gamma′-Ni3Al (Pm-3m), -0.8% biaxial strain in the (001) plane / PBEsol+DMFT / electronic heat capacity coefficient γ 21.016 mJ/(mol K²); vs observed: unstrained Ni3Al (Cu3Au type, Pm-3m): Sommerfeld coefficient 10.74 ×10⁻⁴ k_B/K per atom (zero field, fit with T^2 ln T spin-fluctuation term, heat capacity)
compound PtSn2 / r²SCAN / volume change on forming from the elements -3.36 % / heat of formation -151.17 kJ/mol / energy above competing phases -6.78 kJ/mol
TiAsTe (Immm) / r²SCAN / vibrational entropy (50 K) 7.2 J/(mol K) / vibrational entropy (100 K) 29.4 J/(mol K) / vibrational entropy (200 K) 68.4 J/(mol K) / vibrational entropy (298 K) 95.4 J/(mol K) / vibrational entropy (600 K) 146.1 J/(mol K) / vibrational entropy (1000 K) 183.9 J/(mol K)
AlScO3 (P2_1/m, no. 11) / GGA-PBEsol / lowest optical phonon at the zone centre (negative if imaginary) 120.8 cm⁻¹ / mean electronic relative permittivity 3.569 / mean linear thermal expansion coefficient at 300 K 4.782 10⁻⁶/K / mean Grüneisen parameter at 300 K 0.901 / heat capacity at constant pressure at 300 K 88.05 J/(mol K) / entropy at 298.15 K 71.75 J/(mol K); vs observed: AlScO3 (Pnma): linear thermal expansion coefficient 9 10⁻⁶/K (283 to 1373 K, high-temperature X-ray powder diffraction)
SnInTi (Cmcm, no. 63) / PBEsol+DMFT / electronic heat capacity coefficient γ 6.378 mJ/(mol K²)
CdAg2Mg (Fm-3m, no. 225) / r²SCAN / energy above hull 0.0 meV/atom / cohesive energy 2.28 eV/atom / states at Fermi level 0.26 per eV per atom / unenhanced Sommerfeld coefficient 2.44 mJ/(mol K²) / density 8.00 g/cm³
Ca2HfSnN4 (P2/m) / r²SCAN / isochoric heat capacity (50 K) 22.4 J/(mol K) / isochoric heat capacity (100 K) 64.8 J/(mol K) / isochoric heat capacity (200 K) 128.8 J/(mol K) / isochoric heat capacity (298 K) 159.2 J/(mol K) / isochoric heat capacity (600 K) 188.0 J/(mol K) / isochoric heat capacity (1000 K) 195.2 J/(mol K)
NiMgN (P4/mmm, no. 123), (110) facet, 11.0-Å-thick slab / PBEsol+DMFT / electronic heat capacity coefficient γ 8.316 mJ/(mol K²)
Ca3Pd8Ag (R3m) / r²SCAN / energy above hull 0.0 meV/atom / cohesive energy 4.06 eV/atom / states at Fermi level 0.54 per eV per atom / unenhanced Sommerfeld coefficient 15.2 mJ/(mol K²) / density 8.20 g/cm³
AgCo (P-3m1, no. 164) / PBEsol+DMFT / electronic heat capacity coefficient γ 27.74 mJ/(mol K²)
LiInC2N4 (Pbcn, no. 60) / r²SCAN / vibrational entropy (50 K) 9.6 J/(mol K) / vibrational entropy (100 K) 36.8 J/(mol K) / vibrational entropy (200 K) 96.0 J/(mol K) / vibrational entropy (298 K) 144.8 J/(mol K) / vibrational entropy (600 K) 250.4 J/(mol K) / vibrational entropy (1000 K) 339.2 J/(mol K)
Au5Ti2As2 (P2_1/m, no. 11) / PET-MAD, harmonic, at constant volume, on a structure that the potential relaxed and DFT didn't / harmonic heat capacity at 298 K by a learned potential 215.1 J/(mol K)
Ni14FeAs (P4/mmm, no. 123) / r²SCAN / energy above hull 42 meV/atom / cohesive energy 4.58 eV/atom / states at Fermi level 1.19 per eV per atom / unenhanced Sommerfeld coefficient 45.0 mJ/(mol K²) / density 9.17 g/cm³
B2CTe (I-42d, no. 122) / r²SCAN / entropy at 298.15 K 51.92 J/(mol K)
chalcopyrite AlGaN2 / r²SCAN / vibrational entropy (50 K) 1.2 J/(mol K) / vibrational entropy (100 K) 8.4 J/(mol K) / vibrational entropy (200 K) 29.6 J/(mol K) / vibrational entropy (298 K) 51.6 J/(mol K) / vibrational entropy (600 K) 106.0 J/(mol K) / vibrational entropy (1000 K) 153.2 J/(mol K)
GaPdRuSc (F-43m, no. 216) / r²SCAN / energy above hull 0.0 meV/atom / cohesive energy 5.05 eV/atom / states at Fermi level 0.20 per eV per atom / unenhanced Sommerfeld coefficient 1.92 mJ/(mol K²) / density 8.85 g/cm³
CoCu2Al (C2/m) / PBEsol+DMFT / electronic heat capacity coefficient γ 12.176 mJ/(mol K²)
IrNiCaP2 (I-4m2, no. 119) / r²SCAN / energy above hull 122 meV/atom / cohesive energy 4.98 eV/atom / states at Fermi level 0.62 per eV per atom / unenhanced Sommerfeld coefficient 7.25 mJ/(mol K²) / density 7.78 g/cm³ / formation energy with spin-orbit coupling -0.848 eV/atom
InZnSbSe (R3m, no. 160) / r2SCAN+rVV10, harmonic / zero-point energy by r2SCAN 23.3 meV per atom / vibrational entropy at 298 K by r2SCAN 169.6 J/(mol K)
Ba2SrAl2As4 (C2/m) / r2SCAN+rVV10 / isochoric heat capacity (50 K) 82.8 J/(mol K) / isochoric heat capacity (100 K) 152.1 J/(mol K) / isochoric heat capacity (200 K) 198.9 J/(mol K) / isochoric heat capacity (298 K) 211.5 J/(mol K) / isochoric heat capacity (600 K) 221.4 J/(mol K) / isochoric heat capacity (1000 K) 223.2 J/(mol K)
Ni12Zr2P7 (P-6, no. 174) / r²SCAN / energy above hull 1 meV/atom / cohesive energy 5.11 eV/atom / states at Fermi level 0.35 per eV per atom / unenhanced Sommerfeld coefficient 17.2 mJ/(mol K²) / density 7.42 g/cm³
Co5CaP3 (Cmcm, no. 63) / r²SCAN / energy above hull 31 meV/atom / cohesive energy 4.60 eV/atom / states at Fermi level 0.34 per eV per atom / unenhanced Sommerfeld coefficient 7.20 mJ/(mol K²) / density 6.23 g/cm³
In3PdIrZr3 (P-6, no. 174) / PBEsol+DMFT / electronic heat capacity coefficient γ 8.664 mJ/(mol K²)
Zn5SeS4 (I-4m2, no. 119) / r²SCAN / vibrational entropy (50 K) 35 J/(mol K) / vibrational entropy (100 K) 102 J/(mol K) / vibrational entropy (200 K) 222 J/(mol K) / vibrational entropy (298 K) 308 J/(mol K) / vibrational entropy (600 K) 474 J/(mol K) / vibrational entropy (1000 K) 600 J/(mol K)
CoPt2Cu (P4/mmm) / PBEsol+DMFT / electronic heat capacity coefficient γ 48.24 mJ/(mol K²)
MnCr2 (Cmcm, no. 63) / r²SCAN / energy above hull 23 meV/atom / cohesive energy 3.38 eV/atom / states at Fermi level 0.37 per eV per atom / unenhanced Sommerfeld coefficient 2.58 mJ/(mol K²) / density 6.35 g/cm³
Sn2Ni3As2 (R-3m, no. 166) / r²SCAN / energy above hull 117 meV/atom / cohesive energy 3.89 eV/atom / states at Fermi level 0.63 per eV per atom / unenhanced Sommerfeld coefficient 10.29 mJ/(mol K²) / density 8.15 g/cm³ / formation energy with spin-orbit coupling -0.141 eV/atom
Mo12V6Nb (P-1, no. 2) / r²SCAN / energy above hull 23 meV/atom / cohesive energy 5.48 eV/atom / states at Fermi level 0.54 per eV per atom / unenhanced Sommerfeld coefficient 23.9 mJ/(mol K²) / density 9.06 g/cm³
PtNbHfS6 (P3m1, no. 156) / PBEsol+DMFT / electronic heat capacity coefficient γ 7.407 mJ/(mol K²)
PtNi2Sc5 (I4/mcm, no. 140) / r²SCAN / energy above hull 20 meV/atom / cohesive energy 5.01 eV/atom / states at Fermi level 1.15 per eV per atom / unenhanced Sommerfeld coefficient 21.76 mJ/(mol K²) / density 5.96 g/cm³ / formation energy with spin-orbit coupling -0.617 eV/atom
IrFeSrO5 (P-1, no. 2) / r2SCAN+U / isochoric heat capacity (50 K) 26.4 J/(mol K) / isochoric heat capacity (100 K) 67.2 J/(mol K) / isochoric heat capacity (200 K) 124.0 J/(mol K) / isochoric heat capacity (298 K) 154.4 J/(mol K) / isochoric heat capacity (600 K) 185.6 J/(mol K) / isochoric heat capacity (1000 K) 194.4 J/(mol K)
Cu2RhSeS2 (C2/m) / r²SCAN / energy above hull 109 meV/atom / cohesive energy 3.92 eV/atom / states at Fermi level 0.59 per eV per atom / unenhanced Sommerfeld coefficient 8.40 mJ/(mol K²) / density 5.75 g/cm³